AgSbS (Pnma), electrons as charge carriers
functional: r2SCAN + SOC
remark: The undoped crystal's own electrons and holes change the coefficient by 10 μV/K or more up to 10¹⁸ per cm³ at 300 K, up to 10¹⁹ at 600 K and up to 10²⁰ at 900 K, and the second set's often at heavier doping and lower temperature too. Those values hang on the gap, and on giving electrons and holes the same relaxation time. r2SCAN usually makes a gap too narrow
thermoelectric power (TEP) at 900 K with doping of 1e+18 per cubic centimetre: -72 uV/K
thermoelectric power (TEP) at 900 K with doping of 1e+19 per cubic centimetre: -128 uV/K
thermoelectric power (TEP) at 900 K with doping of 1e+20 per cubic centimetre: -220 uV/K
thermoelectric power (TEP) at 900 K with doping of 1e+21 per cubic centimetre: -72 uV/K

cupric selenate (C2/c)
functional: DD-r2SCANH
theoretical maximum bandgap in the neighbourhood of the Fermi energy: 5.391 eV
theoretical electronic gap between occupied and empty levels: 5.391 eV
largest on-site spin moment: 0.806 Bohr magnetons
measured: CuSeO4 (Pnma): ordered moment = 0.9 μB (for Cu, give or take 0.1, at 7.2 K, by neutron diffraction, on a powder)

Ru3La6Te (P21/m)
functional: r²SCAN
number of electrons in occupied 5d states per La atom: 2.1
La 5d-band center vs. E_F (occupied states): -1.87 eV
number of electrons in occupied 4f states per La atom: 0.2
La 4f-band center vs. E_F (occupied states): -1.74 eV
number of electrons in occupied 4d states per Ru atom: 7.4
Ru 4d-band center vs. E_F (occupied states): -1.91 eV

Sc4FePd3 (P4/mmm)
functional: r²SCAN
average atomic basin volume of scandium from Bader analysis: 11.0 Å3
average atomic basin volume of iron from Bader analysis: 22.1 Å3
average atomic basin volume of palladium from Bader analysis: 24.5 Å3

Sn3CuPt4Sr2 (P-4m2)
functional: r²SCAN
D(E_F) with spin-orbit interaction: 0.48 per eV per atom

CrAu8Ga2 (C2/m)
functional: r²SCAN
product of resistivity and electron mean free path along the least favourable axis: 18.8 ×10⁻¹⁶ Ω m²
spin polarization of the current: 0.0 %

CoMo (P21/m), double counting: fixed, bands: r2scan, kelvin: 600
functional: r2SCAN+DMFT at 600 K with a fixed double counting, paramagnetic
DMFT-calculated electronic gap of the paramagnet: 0.0 eV
m*/m_band (DMFT): 1.50
DMFT-calculated electronic heat capacity coefficient per f.u.: 9.4 mJ/(mol K²)
largest long-lived local moment along one axis in paramagnetic DMFT: 0.41 Bohr magnetons
largest equal-time local moment along one axis in DMFT: 1.74 Bohr magnetons

PdSrCl4 (I4/mcm)
functional: r²SCAN
ΔH_f: -1.74 eV/atom

cobalt(II) antimonate (P321)
functional: r2SCAN+U
E above hull: 77 meV/atom
ρ_calc: 6.71 g cm⁻³
DFT+SOC formation energy: -1.549 eV/atom

CdMgCaF6 (P42nm)
functional: HSE
theoretical minimum vertical gap between the valence and conduction bands: 7.34 eV
theoretical energy gap including spin-orbit interaction: 7.12 eV

dicalcium ruthenate (P21/c)
functional: r2SCAN+DMFT at 600 K
relative resistivity variation (assumed scattering rate 1/τ → 0.1/τ): 20 %
κ_e(600 K) from paramagnetic DMFT: 2.3 W/m·K

Zr5HfC6 (C2/m), biaxial ε_∥ = +0.75%, (100) plane
functional: PET-OMAD-S (machine-learned potential)
strain energy E_s: 1.677 meV/atom
mean in-plane stress σ_∥ (positive = tensile): 2.991 GPa

Tl2MnF6 (P-3m1)
functional: r²SCAN
bulk modulus K: 33 GPa

InTl4Br7 (C2/m)
functional: r2SCAN+rVV10
mean Bader charge on thallium atoms: 0.71 e
mean Bader charge on indium atoms: 1.51 e
mean Bader charge on bromine atoms: -0.62 e

ordered Hf1.5Zr0.5C (R-3m)
functional: Eliashberg theory (on r2SCAN's linear response, with PBEsol's spin-orbit correction)
r2SCAN λ⟨ω²⟩ with spin-orbit correction where applied: 404 meV²
ω_log (r2SCAN, with any SOC correction): 18.6 meV

Pd2Sr3P3 (Cmcm), (010)-oriented surface
functional: r²SCAN
vacuum work function: 3.10 eV

RhNa2H2F8 (C2/m)
functional: r²SCAN
spin splitting between the valence band edges: 0.29 eV
conduction band edge splitting ΔE_c between spin channels: 1.93 eV

SrInP (P3m1)
functional: PET-OMat-S (machine-learned potential)
softest optical mode frequency at q = 0 (negative if unstable): 101.4 cm⁻¹
mean κ_lat (T = 300 K): 3.557 W/m·K
300 K lattice thermal conductivity (LTC) transverse to the c axis: 3.923 W/m·K
c-axis κ_lat at room temperature: 2.825 W/m·K
average κ_L at room temperature (isotopically pure): 3.565 W/m·K

GaNaSbH (P3m1)
functional: r²SCAN
E above hull: 15 meV/atom
energy of cohesion: 2.52 eV/atom
ρ_calc: 4.15 g cm⁻³
DFT+SOC formation energy: -0.321 eV/atom

Co0.67Ti0.1B0.05P0.18 amorphous alloy
functional: r²SCAN
remark: a learned potential made the glass; this method failed its lab check
phonon contribution to the thermal conductivity at room temperature: 0.85 W/m·K

C13H13Cl2CuN3OS (P-1)
functional: r2SCAN+rVV10
magnetic moment on the copper atom: 0.62 Bohr magnetons
magnetic moment on the oxygen atom: 0.05 Bohr magnetons

scheelite-type lanthanum orthoarsenate, point defect Si_As, optimal growth conditions for forming the defect
functional: r2SCAN with HSE06 band edges
defect formation energy at mid-gap: 0.06 eV

La3CoAg (C2/m)
functional: r²SCAN
bare conduction-electron plasma energy E_p: 2.13 eV
minimum principal-axis bare plasma energy ħω_p,min: 1.88 eV
energy of the lowest plasmon mode: 9.96 eV
quasi-static Q_LSPR (−ε_1/ε_2) at 633 nm: 0.27
solar absorptance α_s (opaque): 38 %
visible light transmission (VLT) through a 10 nm film: 23 %

WSeS/WSeTe heterobilayer
functional: r2SCAN+rVV10 with HSE06 band edges
remark: this method failed a lab check: barrier for holes
ΔE_v (WSeTe relative to WSeS): 1.173 eV

InCo (P6/mmm)
functional: r2SCAN + SOC
orbital magnetic moment of cobalt with spins along c: 0.083 Bohr magnetons
orbital magnetic moment of cobalt with spins along the a axis: 0.083 Bohr magnetons

chalcopyrite silver gallium disulfide (I-42d)
functional: r²SCAN
remark: signs depend on the cell's orientation
linear EO (Pockels) coefficient r41: -2.97 pm/V
linear EO (Pockels) coefficient r63: -2.91 pm/V

CuYF6 (R-3)
functional: DD-RSH-CAM
magnetic moment: 0.25 μ_B/atom

Nb3VS6 (P6322), (0001) surface, ending in half a plane of V over 3 S
functional: r²SCAN
site-projected magnetic moment of the outermost V atoms: 2.26 Bohr magnetons

Sn2Ga3Ir6B2 (P-62m)
functional: r²SCAN
electric field gradient (EFG) V_zz at gallium nuclei: -8.61 ×10²¹ V/m²
Ga-site field-gradient asymmetry parameter: 0.64
Ga NQCC (absolute value): 35.6 MHz
highest NQR transition frequency for Ga: 19.0 MHz
electric field gradient (EFG) V_zz at tin nuclei: 9.95 ×10²¹ V/m²
Sn-site field-gradient asymmetry parameter: 0.00

defect chalcopyrite zinc selenogallate (I-4), point defect Se_Zn
functional: HSE
E(+1/+2) - E_VBM: 0.18 eV
E_CBM - E(+1/+2): 2.34 eV
E(0/+1) - E_VBM: 0.61 eV
E_CBM - E(0/+1): 1.91 eV
E(−1/0) - E_VBM: 1.88 eV
E_CBM - E(−1/0): 0.64 eV

WYB4 (Pbam), point defect V_B, Wyckoff site 4h, x = 0.21, y = 0.81, z = 0.5, growth conditions giving the lowest defect formation energy
functional: r2SCAN with HSE06 band edges
remark: further charges may be stable
defect formation energy at mid-gap: 2.21 eV

Fd-3m ZrMo2(110) on Fm-3m SnTe(110)
functional: r2SCAN+rVV10
remark: this method failed a lab check: work of separation
interface separation energy: 2.78 J m-2